SnSi5 in C222 was studied in mBEEF, where its atomic volume equals 22.0 Å^3/atom.

Within DFT (r2SCAN), FeCo5Ir6 in P2/m is found to have an atomic volume of 12.8 Å^3/atom.

Sr5V3O12I in P63/m was studied in DFT (r2SCAN), where its atomic volume equals 16.7 Å^3/atom.

A disordered solid solution of La3Ir0.625Ta0.375O7 in Cmcm was studied in DFT (r2SCAN), where its atomic volume equals 14.8 Å^3/atom.

Within DFT (PBE), manganese distannide in I4/mcm is found to have an atomic volume of 20.1 Å^3/atom. Experimentally, it has a volume of 19.94 Å³/atom (157 K, diffraction).

Ca3In2Br8 in C2/m was studied in r2SCAN+rVV10, where its atomic volume equals 35.9 Å^3/atom.

Within r2SCAN+rVV10, TeSe2 in P21 is found to have an atomic volume of 31.1 Å^3/atom.

Within hybrid DFT (HSE06), copper chromium diselenide in R3m (under 5 GPa pressure) is found to have an atomic volume of 18.2 Å^3/atom. In the lab, CuCrSe2 (R3m) at ambient pressure shows a volume of 18.89 Å³/atom (diffraction).

NiRh6Pt in C2/m was studied in DFT (r2SCAN), where its atomic volume equals 13.6 Å^3/atom.

InVO4 in Cmcm was studied in hybrid DFT (HSE06), where its atomic volume equals 13.6 Å^3/atom. Experiment gives it a volume of 13.53 Å³/atom (diffraction).

Ni2Ga3 in P-3m1 was studied in DFT (r2SCAN), where its atomic volume equals 13.6 Å^3/atom. Experiment gives it a volume of 13.89 Å³/atom (diffraction).

Within rev-vdW-DF2, Pt2AgGa in Fmmm is found to have an atomic volume of 15.5 Å^3/atom.

Within DFT (r2SCAN), Co2Zn in C2/m is found to have an atomic volume of 11.5 Å^3/atom.

Within DFT (r2SCAN), Pt2Zn3 in C2/m is found to have an atomic volume of 14.3 Å^3/atom.

Rb4Zn2PbSn in Amm2 was studied in DFT (PBEsol), where its atomic volume equals 38.5 Å^3/atom.

Within DFT (PBEsol), Pb5Si4C3 in Pm (under 2 GPa pressure) is found to have an atomic volume of 21.9 Å^3/atom.